Calculated properties

Q: What does HSE06 hybrid DFT give for TaHSe2 (R3m)?
A: The theoretical minimum direct energy gap is 2.63 eV, the theoretical energy gap including spin-orbit interaction is 2.16 eV and the theoretical smallest same-k valence-to-conduction gap with SOC is 2.54 eV.

Task: estimate the HSE06 hybrid DFT result for KNaO (P4/nmm).
Answer: theoretical minimum direct energy gap 3.94 eV

Task: estimate the HSE06 hybrid DFT result for Tl3Bi3PuS8 (R-3m).
Answer: theoretical minimum direct energy gap 1.17 eV

Task: estimate the r2SCAN meta-GGA result for fergusonite samarium niobate (remark: 4f levels left out).
Answer: theoretical minimum direct energy gap 4.30 eV
Experimentally, it has a band gap of 4.95 eV (monoclinic fergusonite, powder, UV-vis diffuse reflectance).

Task: estimate the HSE06 hybrid DFT result for Al2CO (Pna21).
Answer: theoretical minimum direct energy gap 4.42 eV

Q: What does HSE06 hybrid DFT give for Au2F5 (C2/c)?
A: The theoretical minimum direct energy gap is 0.83 eV.

Q: What does HSE06 hybrid DFT give for AgCuPdF6 (P42nm)?
A: The theoretical minimum direct energy gap is 0.47 eV.

Q: What does HSE06 hybrid DFT give for LiLa2ReO6 (P2_1/c)?
A: The theoretical minimum direct energy gap is 1.63 eV.

Q: What does HSE06 hybrid DFT give for HfWO4 (P2_1/c)?
A: The theoretical minimum direct energy gap is 0.89 eV.

Task: estimate the r2SCAN+rVV10 result for C10H10Br4 (P2_1/c).
Answer: theoretical minimum direct energy gap 3.20 eV

Task: estimate the r2SCAN meta-GGA result for MgTa2Co3Sb3 (Cc).
Answer: theoretical minimum direct energy gap 1.17 eV and theoretical energy gap including spin-orbit interaction 1.13 eV

Task: estimate the r2SCAN+rVV10 result for BiCrSe3 (P2_1/m).
Answer: theoretical minimum direct energy gap 0.37 eV and theoretical energy gap including spin-orbit interaction 0.25 eV

Task: estimate the HSE06 hybrid DFT result for ramsdellite MnO2 (Pnma).
Answer: theoretical minimum direct energy gap 3.04 eV
Measurements on MnO2 (P42/mnm) find a band gap of 0.26 eV (powder).

Task: estimate the HSE06 hybrid DFT result for ErBiW2O9 (Pnma) (remark: 4f levels left out).
Answer: theoretical minimum direct energy gap 4.41 eV

Task: estimate the r2SCAN+U result for PuMoF6 (C2/m).
Answer: theoretical minimum direct energy gap 1.85 eV and theoretical energy gap including spin-orbit interaction 1.66 eV

Task: estimate the HSE06 hybrid DFT result for LiTa3Rh4Sb4 (I-42m).
Answer: theoretical minimum direct energy gap 1.75 eV, theoretical energy gap including spin-orbit interaction 1.15 eV and theoretical smallest same-k valence-to-conduction gap with SOC 1.67 eV

Task: estimate the HSE06 hybrid DFT result for lithium pyrophosphate (P-1).
Answer: theoretical minimum direct energy gap 7.72 eV

Task: estimate the r2SCAN0 result for KBiSe2 (R-3m) (on the r2SCAN+rVV10 structure).
Answer: theoretical minimum direct energy gap 2.91 eV
Experiment gives KBiSe2 (alloy, Fm-3m) a band gap of 0.84 eV (diffuse reflectance).

Task: estimate the HSE06 hybrid DFT result for pyrite-type tin dioxide.
Answer: theoretical minimum direct energy gap 2.79 eV, theoretical energy gap including spin-orbit interaction 2.68 eV, theoretical density 7.61 g/cm³ and energy relative to competing phases 115 meV atom⁻¹
Experiment gives SnO2 (P42/mnm) a density of 7 g/cm³ (288 to 298 K). Experiment gives SnO2 (rutile, P42/mnm) a band gap of 3.6 eV (single crystal). Experiment gives SnO2 (tetragonal, P42/mnm) a band gap of 3.6 eV.

Task: estimate the HSE06 hybrid DFT result for cadmium orthosilicate (Pnma).
Answer: theoretical minimum direct energy gap 3.42 eV and theoretical energy gap including spin-orbit interaction 3.42 eV

Task: estimate the HSE06 hybrid DFT result for Rb2PaAt6 (Fm-3m).
Answer: theoretical minimum direct energy gap 3.17 eV

Q: What does HSE06 hybrid DFT give for InGeTe3 (R-3)?
A: The theoretical minimum direct energy gap is 1.26 eV and the theoretical energy gap including spin-orbit interaction is 0.93 eV.

Q: What does HSE06 hybrid DFT give for CaGa2Te4 (I-4)?
A: The theoretical minimum direct energy gap is 2.49 eV, the theoretical energy gap including spin-orbit interaction is 2.02 eV and the theoretical smallest same-k valence-to-conduction gap with SOC is 2.24 eV.

Q: What does HSE06 hybrid DFT give for Si(HPO4)2 (P1)?
A: The theoretical minimum direct energy gap is 8.04 eV.

Task: estimate the HSE06 hybrid DFT result for Cs2TlCdGaSe4 (P2_12_12_1).
Answer: theoretical minimum direct energy gap 2.75 eV, theoretical density 4.99 g/cm³ and energy relative to competing phases 11 meV atom⁻¹

Task: estimate the HSE06 hybrid DFT result for NaBa4Al2B8O18Br3 (P4_2nm).
Answer: theoretical minimum direct energy gap 5.00 eV and theoretical energy gap including spin-orbit interaction 4.98 eV

Task: estimate the HSE06 hybrid DFT result for Y3GaS6 (Cmc2_1).
Answer: theoretical minimum direct energy gap 3.08 eV
In the lab, it shows a band gap of 2.88 eV (powder, optical absorption edge).

Task: estimate the HSE06 hybrid DFT result for BaSrCuScO3Te (P4/nmm).
Answer: theoretical minimum direct energy gap 2.36 eV and theoretical energy gap including spin-orbit interaction 2.13 eV

Q: What does HSE06 hybrid DFT give for Ba2CdS3 (Pnma)?
A: The theoretical minimum direct energy gap is 3.17 eV and the theoretical energy gap including spin-orbit interaction is 3.14 eV.

Q: What does r2SCAN meta-GGA give for Li2PuF6 (P-31m)?
A: The theoretical minimum direct energy gap is 1.50 eV and the theoretical energy gap including spin-orbit interaction is 1.47 eV.

Task: estimate the r2SCAN meta-GGA result for PdTeO4 (C2/c).
Answer: theoretical minimum direct energy gap 1.34 eV and theoretical energy gap including spin-orbit interaction 1.26 eV

Task: estimate the HSE06 hybrid DFT result for CaAsS3 (P2_1/c).
Answer: theoretical minimum direct energy gap 3.32 eV and theoretical energy gap including spin-orbit interaction 3.18 eV